Calculated properties

Calculations on orthorhombic Nb6TiV (space group Cmmm, orthorhombic) with r²SCAN + SOC yield an orbital magnetic moment of vanadium with spins along the b axis of -0.043 μB. With DFT-r2SCAN, we obtain for tetragonal AlF4Rb (space group P4/mbm, tetragonal) (remark: without LO-TO splitting) a highest Γ-point phonon frequency of 677 cm-1. Calculations on tetragonal PdSb2Y (space group P4/nmm, tetragonal) with DFT-r2SCAN yield a ρλ along the worst axis of 34.5 ×10⁻¹⁶ Ω m². Calculations on tetragonal BiSr3Te4 (space group I4/mmm, tetragonal) with r²SCAN+rVV10 yield a minimum Bi–Te interatomic distance of 3.20 Å and a minimum Sr–Te interatomic distance of 3.28 Å. Calculations on triclinic Cu9O10 (space group P-1, triclinic) with r²SCAN+U+rVV10 yield a shear modulus G of 42 GPa and an elastic modulus of 113 GPa. With DFT-r2SCAN, we obtain for a neutral missing Hf atom (v_Hf) in CHf2In MAX phase (Hf-rich regime) an energy of formation of 5.17 eV. Calculations on YIrO5 (space group C2/c) with r²SCAN, for the best-conducting or the mean polarisation (remark: above a zero of ε1 at 0.68 eV that is too damped to count) yield a lowest plasmon energy ħω_p (highest-conductivity or averaged polarization) of 8.75 eV. With DFT-r2SCAN, we obtain for tetragonal InPd6Y (space group P4/mmm, tetragonal) an Y 4d PDOS per atom integrated over occupied states of 2.0, an yttrium 4d band centre (filled states only, Fermi level at zero) of -2.57 eV, a Pd 4d PDOS per atom integrated over occupied states of 9.3, a palladium 4d band centre (filled states only, Fermi level at zero) of -2.44 eV, an In 5s PDOS per atom integrated over occupied states of 1.2 and an indium 5s band centre (filled states only, Fermi level at zero) of -5.47 eV. With r²SCAN+U, we obtain for rhodochrosite (CMnO3) (space group R-3c, rhombohedral) (at 600 kelvin) a cubic anharmonic force as a percentage of the harmonic force at classical thermal displacements of 18, a 4ph percentage of the scattering rate of heat-carrying modes of 20 and a percentage of lattice thermal conductivity from wave-like tunnelling of 16. Calculations on Bi2Ir2O7 (space group Fd-3m) with DFT-r2SCAN yield a shear modulus G of 88.9 GPa, an elastic modulus of 233 GPa, a Poisson's coefficient ν of 0.31, a density of 11 g/cm^3, a K of 205 GPa and an elastic anisotropy (universal index) of 0.02. With r²SCAN+rVV10, we obtain for CdI2-type RhTe2 a temperature derivative of thermal pressure in the a direction at room temperature of 2.1 MPa/K, a b-axis thermal pressure coefficient at room temperature of 2.1 MPa/K and a ∂Pc/∂T at constant strain at room temperature of 1.9 MPa/K. Calculations on monoclinic AcCoNaO4 (space group P2_1/m, monoclinic) with r²SCAN+U yield a Weiss temperature θW of -6.4 K. With r²SCAN+rVV10 with dielectric-dependent hybrid r²SCAN band edges, we obtain for AgInS2(101) on an AgAlSe2(101) substrate (remark: not checked against measurements) a band offset VBM(AgInS2) − VBM(AgAlSe2) of 0.01 eV and a band offset CBM(AgInS2) − CBM(AgAlSe2) of -1.01 eV. Calculations on monoclinic Ni2Pt2W (space group C2/m, monoclinic) with HSEsol yield a calculated band-gap energy of 0.00 eV. With DFT-HSE06, we obtain for a (010) slab of orthorhombic Al2InN3 (space group Imm2, orthorhombic) (14.6 Å slab) a calculated direct band gap of 2.779 eV. With r²SCAN+rVV10, we obtain for a (110) slab of cubic Cs3SiTe4Tl (space group P-43n, cubic) a specific surface energy of 0.35 J m-2. With r²SCAN+rVV10, we obtain for SeO2 (space group P42/mbc) an in-plane (ab) hole effective mass of 1.6 m_e and a mh* (∥ c) of 2.0 m_e. Calculations on monoclinic BaLaN4 (space group C2, monoclinic) with DFT-r2SCAN yield a shear modulus G of 35.6 GPa, an elastic modulus of 93.0 GPa, a Poisson's coefficient ν of 0.31, a density of 5.64 g/cm^3, a K of 79.8 GPa and an elastic anisotropy (universal index) of 2.9. Calculations on hexagonal Al5Si (space group P-62m, hexagonal) with DFT-HSE06 yield a DOS within ~0.2 eV of EF of 0.356 states/eV per atom. With DFT-PBEsol, we obtain for tetragonal CuSi2V5 (space group P-4m2, tetragonal) a formation energy from the elements of -0.38 eV/atom. Calculations on La2YHfAs4 (space group P2/m) with r²SCAN+rVV10 yield a second-order elastic constant C44 of 74.9 GPa, a second-order elastic constant C55 of 74.5 GPa, a second-order elastic constant C66 of 56.0 GPa, a second-order elastic constant C15 of -25.4 GPa, a second-order elastic constant C25 of 25.8 GPa and a second-order elastic constant C35 of -0.8 GPa. With CHGNet 0.3.0 (machine-learned potential), we obtain for tetragonal CuPd5Ti2 (space group I4/mmm, tetragonal) (-3.6% (001) biaxial strain) a minimum optical phonon frequency ω_min at the Γ point (imaginary modes negative) of 22.79 cm-1. Calculations on orthorhombic BaGa2Se4 (space group Cccm, orthorhombic) with an estimate of Ce³⁺'s light (r²SCAN+U ΔSCF and a learned potential's force constants) yield an estimated ΔE_Stokes(Ce³⁺) of 0.08 eV and an estimated bandwidth of each component of the Ce³⁺ emission doublet at room temperature of 106 meV. With HSE06 + SOC, we obtain for holes in trigonal Bi2O2S (space group P-3m1, trigonal) a maximum PF/τ at room temperature with a Seebeck coefficient of at least 100 μV/K in magnitude of 23 ×10¹⁰ W/(m K² s). With DFT-HSE06, we obtain for trigonal F6LiRbZn (space group P312, trigonal) (under uniaxial strain of +0.75% in the [0001] direction) a DOS within ~0.2 eV of EF of 0.852 states/eV per atom. With r²SCAN+U+rVV10, we obtain for orthorhombic CoMoO6Po (space group P2_12_12, orthorhombic) an in-plane electron mass of 1.1 m_e, an electron DOS mass mde of 2.4 m_e, an effective density of states in the conduction band at room temperature of 9.2e+19 cm^-3, a CB1–CB2 separation within the CBM spin channel of 0.00 eV, an effective mass of holes of 4.2 m_e and an in-plane hole effective mass of 3.0 m_e. Calculations on TaIrCu2Ni2 (space group Imm2) with WC (remark: doubtful: it includes the strain energy of another functional's geometry) yield an excess enthalpy over a mechanical mixture of F-43m TaIrCu4 and F-43m TaIrNi4 of 17.63 meV per atom. With DFT-r2SCAN, we obtain for the Na interstitial (Na_i) in Si42.86N57.14 glass (site-to-site average) (remark: the same calculation in HSE06 failed its lab check in oxides; a learned potential made the glass) a transition level ε(+1/0) measured from the VBM of 2.12 eV. Calculations on Sr2TaN3 (space group C2/c) with DFT-r2SCAN yield a Sr a-axis RMS displacement at 298 K of 0.105 Å, a Sr rms displacement from equilibrium along b, ⟨u_b²⟩^(1/2), at 298 K of 0.083 Å, a √⟨u_c²⟩ of Sr at 298 K of 0.087 Å, a Ta a-axis RMS displacement at 298 K of 0.066 Å, a Ta rms displacement from equilibrium along b, ⟨u_b²⟩^(1/2), at 298 K of 0.067 Å and a √⟨u_c²⟩ of Ta at 298 K of 0.066 Å. With DFT-r2SCAN, we obtain for monoclinic AuPd5Zr6 (space group C2/m, monoclinic) an orbital-resolved DOS at EF for Zr 4d (eV⁻¹ per Zr atom) of 1.23, an orbital-resolved DOS at EF for Pd 4d (eV⁻¹ per Pd atom) of 0.28 and an orbital-resolved DOS at EF for Au 5d (eV⁻¹ per Au atom) of 0.13. Calculations on VMo8 (space group I4/mmm) with DFT-r2SCAN yield a second-order elastic constant C11 of 482 GPa, a second-order elastic constant C12 of 156 GPa, a second-order elastic constant C13 of 155 GPa, a second-order elastic constant C33 of 483 GPa, a second-order elastic constant C44 of 99.1 GPa and a second-order elastic constant C66 of 99.0 GPa. Calculations on rutile GeO2 (space group P42/mnm) with DFT-r2SCAN yield an average energy of the polar longitudinal-optic modes of 87 meV.